First-principles data

[TM] TaNbIr6 (No. 187), +1.5% isotropic strain within the (0001) plane: volume = 15.0 Å³/atom
[r2SCAN] BaAuSn2 (No. 63): electrons per atom (filled shells, Sn 5p) = 3.1, band centre from the Fermi level (filled shells, Sn 5p) = -2.62 eV
[mBJ] Na2TaBiO6 (No. 146), (10-10)-plane biaxial strain: +1.6%, cell clamped out of plane: calculated smallest direct gap = 2.303 eV
[LAK] NiO2 (R-3m), sheet, 2 layers: calculated band gap = 1.82 eV
[r2SCAN] Ru5Ga4Ge (No. 123): electrons per atom (filled shells, Ge 4s) = 1.2, band centre from the Fermi level (filled shells, Ge 4s) = -9.79 eV, electrons per atom (filled shells, Ge 4p) = 2.5, band centre from the Fermi level (filled shells, Ge 4p) = -4.60 eV
[r2SCAN with HSE06 band edges] In3GaO6 (No. 148), F substitutional on O, Wyckoff position 18f (0.02, 0.2, 0.4), at the chemical potential limit most favorable to the defect: formation energy with Fermi level in mid gap = -1.47 eV
[PBEsol] Ti6PdSb2 (P-62m) (remark: without LO-TO splitting): top optical phonon = 287 cm-1
[r2SCAN-L] Ir2CoRuSi2 (No. 156): density of states within about 0.4 eV of the Fermi level = 0.674 states/eV per atom
[r2SCAN] Sc6NiTe2 (No. 189): mean on site force constant (Sc) = 87 N/m, mean on site force constant (Ni) = 54 N/m, mean on site force constant (Te) = 109 N/m
[r2SCAN] Na2Mg2P3O9N (P213): rms displacement along one axis at 0 K (Na) = 0.072 Å, rms displacement along one axis at 0 K (Mg) = 0.050 Å, rms displacement along one axis at 0 K (P) = 0.040 Å, rms displacement along one axis at 0 K (O) = 0.058 Å, rms displacement along one axis at 0 K (N) = 0.049 Å
[r2SCAN with HSE06 band edges] La2(SeO3)3 (Pnma), Ca on La's site, in the growth that favours it most: formation energy with Fermi level at valence band top (charge -1) = 2.52 eV
[r2SCAN] SrMgZn10 (No. 47): electrons per atom (filled shells, Zn 3d) = 10, band centre from the Fermi level (filled shells, Zn 3d) = -7.75 eV
[HSE06] kalicinite (KHCO3): electronic permittivity = 2.20, refractive index = 1.48, birefringence = 0.187, reflectance below the gap = 0.038, electronic polarisability = 4.96 Å³ per formula unit; vs experiment: refractive index 1.482 (monoclinic, at 589 nm)
[r2SCAN] SrPdAuZn (No. 160): reflectance (450 nm) = 47 %, reflectance (550 nm) = 56 %, reflectance (633 nm) = 66 %, reflectance (650 nm) = 68 %
[r2SCAN+U] Fe9Ti7O24 (No. 1): volume = 10.6 Å³/atom
[r2SCAN] NbCoRhIn (F-43m): mean Bader basin volume (Nb) = 14.1 Å³, mean Bader basin volume (Co) = 13.6 Å³, mean Bader basin volume (Rh) = 18.9 Å³, mean Bader basin volume (In) = 15.8 Å³
[r2SCAN] (001) Sc2Rh3Au3 surface (No. 47): surface energy = 1.69 J/m2
[r2SCAN] YbRhIn (Pnma): colour CIELAB (L*) = 79, colour CIELAB (a*) = 0.00, colour CIELAB (b*) = 3, colour CIELAB (C*) = 3
[r2SCAN] Al3P2As (No. 44), at 2 GPa: lattice constant a = 3.888 Å, lattice constant b = 11.66 Å, lattice constant c = 5.497 Å, density = 2.902 g/cm³, mean distance to the nearest neighbour = 2.365 Å, shortest distance from Al to its first shell of neighbours = 2.353 Å
[r2SCAN] Ca3Ag2Au (No. 65): reflectance (450 nm) = 51 %, reflectance (550 nm) = 59 %, reflectance (633 nm) = 60 %, reflectance (650 nm) = 61 %
[r2SCAN] La2Au3Sb (Fmmm) (remark: metallic, and in good metals electrons carry most of the heat): bulk over shear modulus = 2.59, longitudinal sound speed = 3.36 km/s, transverse sound speed = 1.70 km/s, mean sound speed = 1.90 km/s, Debye temperature = 193 K, minimum lattice thermal conductivity = 0.44 W/(m K)
[r2SCAN] Mg6CuIn2 (No. 189): states at the Fermi level per eV per atom of its element (Cu 3d) = 0.038, states at the Fermi level per eV per atom of its element (In 5s) = 0.050, states at the Fermi level per eV per atom of its element (In 5p) = 0.75
[HSE06] 2H-WTe2 (No. 194): calculated least direct gap = 1.33 eV, calculated band gap with spin-orbit coupling = 0.99 eV; vs experiment: WTe2 (6-layer polytype, Pmn21): band gap 0.03 eV (film, doped, 2 layers, 10 K, ARPES)
[r2SCAN] (10-10) BaZnSn surface (No. 194), top layer Zn (out of ZnSn), then Sn (out of ZnSn) and 2 Ba: surface energy = 0.65 J/m2
[r2SCAN+rVV10 shifted to the HSE06 gap] Cs3TlSe3 (No. 12): calculated onset above band gap = 0.10 eV, onset of direct absorption at 10 per μm = 2.82 eV, direct absorption at 589 nm = 0.00 per μm, efficiency of an ideal solar cell 0.5 μm thick by direct absorption = 11.6 %
[r2SCAN] Nb10Sn3Ge3 (No. 42): mean Bader basin volume (Nb) = 16.5 Å³, mean Bader basin volume (Sn) = 22.4 Å³, mean Bader basin volume (Ge) = 18.2 Å³
[r2SCAN+SOC] Cs6Br5Cl (No. 12): valence spin splitting = 0.00 meV, valence spin splitting coefficient α = 0.00 eV Å, conduction spin splitting = 0.00 meV, conduction spin splitting coefficient α = 0.00 eV Å
[r2SCAN+SOC] Sr2P2S6 (P21/c), electrons: Seebeck coefficient at 600 K (doping 1e+18 per cm³) = -688 μV/K, Seebeck coefficient at 600 K (doping 1e+19 per cm³) = -490 μV/K, Seebeck coefficient at 600 K (doping 1e+20 per cm³) = -295 μV/K, Seebeck coefficient at 600 K (doping 1e+21 per cm³) = -122 μV/K
[r2SCAN] Cu2CdGeS2Te2 (No. 40), +0.8% isotropic strain within the (100) plane: volume = 24.3 Å³/atom
[HSE06] 2H-MoS2, Mo vacancy neighboring the H interstitial (remark: another spin is within 0.1 eV): net spin moment (charge -1) = 0 μB, net spin moment (charge -2) = 1 μB
[HSE06] Ba2Al2Bi3 (No. 12): calculated band gap = 0.00 eV
[r2SCAN+rVV10 with HSE06 band edges] MoSeS (No. 164), Mo vacancy, in the growth environment that most promotes this defect: formation energy with Fermi level at valence band top (charge +1) = 4.12 eV, formation energy with Fermi level at valence band top (charge 0) = 4.14 eV, formation energy with Fermi level at valence band top (charge -1) = 4.52 eV, formation energy with Fermi level at valence band top (charge -2) = 5.38 eV, formation energy with Fermi level at valence band top (charge -3) = 6.57 eV, formation energy with Fermi level at valence band top (charge -4) = 7.96 eV